Simulation summary

Calculations on alpha-chromium metal (Cr) with DFT (PBE) yield an average linear CTE at 300 K of 6.754 ppm/K, a heat-capacity-weighted average of the mode Grüneisen parameters at 300 K of 1.619, a Cp(300 K) of 22.76 J/(mol K) and an entropy at 298.15 K of 22.82 J/(mol K). When it is measured, the linear thermal expansion coefficient is 5.1 10⁻⁶/K (293 K, selected literature value), the Grüneisen parameter is 1.5 (bcc), the heat capacity is 22.9 J/(mol K) (293 K, listed as c_v) and the standard entropy is 23.8 J/(mol K) (bcc, 298 K).
Calculations on B2 MgLi (Pm-3m) with DFT (PBEsol) yield an average linear CTE at 300 K of 29.75 ppm/K, a heat-capacity-weighted average of the mode Grüneisen parameters at 300 K of 1.243, a Cp(300 K) of 47.02 J/(mol K) and an entropy at 298.15 K of 54.94 J/(mol K).
With DFT (PBEsol), we obtain for Sr (Fm-3m) an average linear CTE at 300 K of 21.34 ppm/K, a heat-capacity-weighted average of the mode Grüneisen parameters at 300 K of 0.978, a Cp(300 K) of 26.03 J/(mol K) and an entropy at 298.15 K of 54.08 J/(mol K). In experiments on it, the linear thermal expansion coefficient is 22.5 10⁻⁶/K (298 K), the Grüneisen parameter is 0.9, the heat capacity is 26.4 J/(mol K) (α, 300 K) and the standard entropy is 54.4 J/(mol K) (298 K).
With DFT (PBEsol), we obtain for zinc-blende InP (F-43m) an average linear CTE at 300 K of 4.508 ppm/K, a heat-capacity-weighted average of the mode Grüneisen parameters at 300 K of 0.610, a Cp(300 K) of 45.32 J/(mol K) and an entropy at 298.15 K of 64.54 J/(mol K). In the lab, it shows a linear thermal expansion coefficient of 4.6 10⁻⁶/K (sphalerite, 300 K), a Grüneisen parameter of 0.6 (high-temperature value, thermal expansion), a heat capacity of 45.8 J/(mol K) and a standard entropy of 59.8 J/(mol K) (298.15 K, evaluated compilation).
Calculations on B1 quicklime (CaO) with DFT (PBEsol) yield an average linear CTE at 300 K of 11.92 ppm/K, a heat-capacity-weighted average of the mode Grüneisen parameters at 300 K of 1.606, a Cp(300 K) of 42.90 J/(mol K) and an entropy at 298.15 K of 40.24 J/(mol K). Experiment gives it a linear thermal expansion coefficient of 13 10⁻⁶/K (ceramic, 298 to 673 K, 96.3% dense), a Grüneisen parameter of 1.19, a heat capacity of 42.8 J/(mol K) (lime, 298 K) and a standard entropy of 9.5 cal/(mol K) (298 K, heat capacity measurements).
Calculations on cubic Sn₄Ni₄TiHf₃ (P-43m) with PET-OMAD-S (machine-learned potential) yield an average linear CTE at 300 K of 8.966 ppm/K, a heat-capacity-weighted average of the mode Grüneisen parameters at 300 K of 1.534, a Cp(300 K) of 285.6 J/(mol K) and an entropy at 298.15 K of 393.7 J/(mol K).
With PET-OMAD-S (machine-learned potential), we obtain for rocksalt tantalum monocarbide (TaC) (Fm-3m) an average linear CTE at 300 K of 6.068 ppm/K, a heat-capacity-weighted average of the mode Grüneisen parameters at 300 K of 2.010, a Cp(300 K) of 37.08 J/(mol K) and an entropy at 298.15 K of 46.54 J/(mol K). Measurements on TaC (Fm-3m) find a linear thermal expansion coefficient of 6.3 10⁻⁶/K (B1 (NaCl), MC_x), a heat capacity of 36.4 J/(mol K) and a standard entropy of 10.1 cal/(mol K) (S(298.15 K) - S(0 K)).
Calculations on rocksalt calcium sulphide (CaS) (Fm-3m) with DFT (PBE) yield an average linear CTE at 300 K of 14.53 ppm/K, a heat-capacity-weighted average of the mode Grüneisen parameters at 300 K of 1.510, a Cp(300 K) of 47.20 J/(mol K) and an entropy at 298.15 K of 57.68 J/(mol K). Experimentally, it has a linear thermal expansion coefficient of 17 10⁻⁶/K (rock salt, 298 K), a heat capacity of 47.4 J/(mol K) (single crystal, 298 K) and a standard entropy of 13.5 cal/(mol K) (crystalline solid, 298.15 K, low-temperature calorimetry).
Calculations on rocksalt sodium bromide (NaBr) with PET-OMAD-S (machine-learned potential) yield an average linear CTE at 300 K of 40.85 ppm/K, a heat-capacity-weighted average of the mode Grüneisen parameters at 300 K of 1.665, a Cp(300 K) of 51.58 J/(mol K) and an entropy at 298.15 K of 86.88 J/(mol K). As measured, it has a linear thermal expansion coefficient of 42.3 10⁻⁶/K (300 K), a Grüneisen parameter of 1.733 (rock salt, 295 K), a heat capacity of 52.3 J/(mol K) (B1, 298 K) and a standard entropy of 86.82 J/(mol K) (B1, 298 K).
Calculations on B2 YIn (Pm-3m) with PET-OMAD-S (machine-learned potential) yield an average linear CTE at 300 K of 16.14 ppm/K, a heat-capacity-weighted average of the mode Grüneisen parameters at 300 K of 1.793, a Cp(300 K) of 49.92 J/(mol K) and an entropy at 298.15 K of 87.90 J/(mol K).
With PET-OMAD-S (machine-learned potential), we obtain for rocksalt scandium monosulfide (ScS) (Fm-3m) an average linear CTE at 300 K of 10.57 ppm/K, a heat-capacity-weighted average of the mode Grüneisen parameters at 300 K of 1.539, a Cp(300 K) of 45.02 J/(mol K) and an entropy at 298.15 K of 49.60 J/(mol K).
Calculations on cubic K (potassium metal) (Im-3m) with DFT (PBEsol) (remark: doubtful) yield an average linear CTE at 300 K of 64.96 ppm/K, a heat-capacity-weighted average of the mode Grüneisen parameters at 300 K of 1.215, a Cp(300 K) of 27.14 J/(mol K) and an entropy at 298.15 K of 62.08 J/(mol K). In the lab, it shows a linear thermal expansion coefficient of 83 10⁻⁶/K (at STP), a Grüneisen parameter of 1.35, a heat capacity of 29.3 J/(mol K) (298 K) and a standard entropy of 64.7 J/(mol K) (298 K).
With DFT (PBE), we obtain for zincblende zinc(II) selenide (ZnSe) an average linear CTE at 300 K of 8.700 ppm/K, a heat-capacity-weighted average of the mode Grüneisen parameters at 300 K of 0.890, a Cp(300 K) of 47.90 J/(mol K) and an entropy at 298.15 K of 74.40 J/(mol K). Measurements on it find a linear thermal expansion coefficient of 7.6 10⁻⁶/K (300 K), a Grüneisen parameter of 0 (zincblende, low-temperature limit, from thermal expansion), a heat capacity of 50 J/(mol K) (298 K, experimental value from handbooks) and a standard entropy of 71.94 J/(mol K) (α, 298.15 K, third law, selected value, low-temperature heat capacity).
With PET-OMAD-S (machine-learned potential), we obtain for cubic Al₄RuCo₃ (Im-3m) an average linear CTE at 300 K of 8.963 ppm/K, a heat-capacity-weighted average of the mode Grüneisen parameters at 300 K of 1.642, a Cp(300 K) of 175.36 J/(mol K) and an entropy at 298.15 K of 175.36 J/(mol K).
With PET-OMAD-S (machine-learned potential), we obtain for NaCl-type scandium bismuthide (ScBi) an average linear CTE at 300 K of 14.32 ppm/K, a heat-capacity-weighted average of the mode Grüneisen parameters at 300 K of 1.661, a Cp(300 K) of 49.00 J/(mol K) and an entropy at 298.15 K of 80.44 J/(mol K).
With PET-OMAD-S (machine-learned potential), we obtain for cubic ordered K₁.₇₅Na₀.₂₅S (P-43m) an average linear CTE at 300 K of 29.66 ppm/K, a heat-capacity-weighted average of the mode Grüneisen parameters at 300 K of 1.473, a Cp(300 K) of 75.15 J/(mol K) and an entropy at 298.15 K of 118.20 J/(mol K).